Computed values

Crystal  Symmetry  System  Method  Remark  Result  experiment
MoAl6  Cmcm, No. 63  -  r²SCAN  -  E_f -0.11 eV per atom  -
Al4Sb3As  P-43m, No. 215  (210) face, a half layer of Al termination above Al and SbAs, from the bulk band edges  HSE06  -  surface electron affinity χ 3.65 eV  -
InAlP2(110) contacted by Zr3Ir  -  -  r²SCAN  -  interface energy per unit area -0.45 J m-2  -
Tl5ScS4  C2/m, No. 12  -  r2SCAN+rVV10  -  calculated energy gap 0.53 eV  -
cubic diamond (C)  -  (110) plane strained biaxially by -3%  PET-OMat-S+D3(BJ) (machine-learned potential)  -  atomic volume 5.3 Å³ per atom  unstrained C (Fd-3m): volume = 5.67 Å³/atom (303 K, diffraction)
Ag2Zn2TeO6  C2/m, No. 12  -  r²SCAN  -  phonon cut-off frequency ν_max 691 cm⁻¹; highest zone-center longitudinal optical phonon frequency 691 cm⁻¹; first moment of the normalized phonon density of states 317 cm⁻¹; Debye temperature from the mean phonon frequency 609 K; max. phononic bandgap width 0 cm⁻¹; zero-point energy 59.0 meV atom⁻¹  -
MgHfZrPd  P4mm, No. 99  -  r²SCAN  -  bulk resistivity at room temperature 18.1 μΩ·cm  -
Ca2MgAsN  P4/mmm  -  r²SCAN  has imaginary modes  phonon ω_min (imaginary modes negative) -94 cm⁻¹  -
Zn2TeSe  Cm  at 300 K  r2SCAN+rVV10  -  κ_lat 11 W/m-K; isotopically pure lattice thermal conductivity 11 W/m-K; κ_L at 100 nm grain size 5.2 W/m-K; lattice component of thermal diffusivity 6.8 mm²/s; heat capacity at constant volume (C_v) 1.57 MJ/(m³ K); anharmonic phonon linewidth as a percentage of phonon frequency (weighted by heat capacity) 1.0  -
MgTi3V5O16  P1, No. 1  -  r2SCAN+U  -  E_hull 95 meV atom⁻¹; crystal density 4.12 g cm⁻³  -
Cr4Ni  Fmmm, No. 69  (010) face, 3.9 Å slab  HSE12  doubtful: it includes the strain energy of another functional's geometry  surface formation energy 3.20 J m-2  -
Hf3Ir2Si3  Cmcm  -  r²SCAN  -  atomic volume 16.2 Å³ per atom  -